antifluorite dimagnesium silicide by PET-OMAD-S (machine-learned potential) → atomic volume 21 Å3/atom; vs measured: volume 21.34 Å³/atom (diffraction)
Pt2Pb (space group I-42d) by r2SCAN+rVV10 → atomic volume 19 Å3/atom
Na8S3 (space group R-3m) by GGA-PBEsol → atomic volume 26 Å3/atom
K2MgSi (space group Cmcm) by r²SCAN → atomic volume 34 Å3/atom
potassium hexahydridosilicate (K2SiH6) (space group Fm-3m) by GGA-PBE → atomic volume 14 Å3/atom
CaMgIn (space group Pnma) by r²SCAN → atomic volume 27 Å3/atom
Na2OsF6 (space group P-31m) by r2SCAN+rVV10 → atomic volume 13 Å3/atom
KAu3Po2 (space group P-3m1) by r2SCAN+rVV10 → atomic volume 32 Å3/atom
cubic dilithium sulfide by WC → atomic volume 16 Å3/atom; vs measured: volume 15.62 Å³/atom (diffraction)
Pt2Al3 (space group P-3m1) by GGA-PBEsol → atomic volume 16 Å3/atom
K2Mn3Te4 (space group C222) by r²SCAN → atomic volume 32 Å3/atom
lithium tetrahydridoborate phase III by GGA-PBE → atomic volume 9 Å3/atom
L12 Ag3In, -1.5% equibiaxial strain in (001) by r²SCAN (remark: doubtful: the k-mesh, or the interpolation on it, may be too coarse) → atomic volume 18 Å3/atom; vs measured: unstrained Ag3In (Pm-3m): volume 17.79 Å³/atom (diffraction)
3C-carborundum (space group F-43m), at a pressure of 20 GPa by GGA-PBE → atomic volume 10 Å3/atom; vs measured: SiC (F-43m) at ambient pressure: volume 10.35 Å³/atom (diffraction)
CrB-type calcium monosilicide by WC → atomic volume 23 Å3/atom; vs measured: volume 24.22 Å³/atom (diffraction)
wurtzite gallium mononitride, -3% equibiaxial strain in (0001) by GGA-PBEsol → atomic volume 11 Å3/atom; vs measured: unstrained GaN (P63mc): volume 11.52 Å³/atom (diffraction)
Ge2CSe6 (space group C222) by GGA-PBE → atomic volume 31 Å3/atom
calcium magnesium silicide (CaMgSi) (space group Pnma) by LAK → atomic volume 26 Å3/atom; vs measured: volume 22.93 Å³/atom (296 K, diffraction)
NaDyTi2O6 (space group P2_1/m) by r²SCAN → atomic volume 11 Å3/atom
La2NiPt (space group Amm2) by r²SCAN → atomic volume 24 Å3/atom
TiAl3-type NbGa3, -1.5% equibiaxial strain in (001) by GGA-PBEsol → atomic volume 15 Å3/atom; vs measured: unstrained NbGa3 (I4/mmm): volume 15.69 Å³/atom (diffraction)
RbLa2CuTe2S2 (space group Cmcm) by r²SCAN → atomic volume 31 Å3/atom
zinc-blende beryllium selenide (space group F-43m) by GFN1-xTB (tight binding) → atomic volume 17 Å3/atom
Co7O8 (space group I-4m2) by r2SCAN+U → atomic volume 12 Å3/atom
HfAu (space group P4/nmm) by GGA-PBE → atomic volume 20 Å3/atom
ScTi2As3Se6 (space group P-31m) by r²SCAN → atomic volume 24 Å3/atom
zinc-blende ZnS (space group F-43m), -0.8% uniaxial strain along [111] by PBE+D3(BJ) → atomic volume 20 Å3/atom; vs measured: unstrained ZnS (F-43m): volume 19.84 Å³/atom (diffraction)
KScO2 (space group R-3m) by r2SCAN+rVV10 → atomic volume 14 Å3/atom
Mn2V3F12 (space group C2) by r2SCAN+U → atomic volume 13 Å3/atom
Na2Te (space group Fm-3m) by r²SCAN → atomic volume 32 Å3/atom; vs measured: volume 32.60 Å³/atom (diffraction)
CsCl-type rhodium aluminide by rev-vdW-DF2 → atomic volume 13 Å3/atom
TlO4Cl (space group F-43m) by GGA-PBE → atomic volume 20 Å3/atom; vs measured: volume 18.36 Å³/atom (diffraction)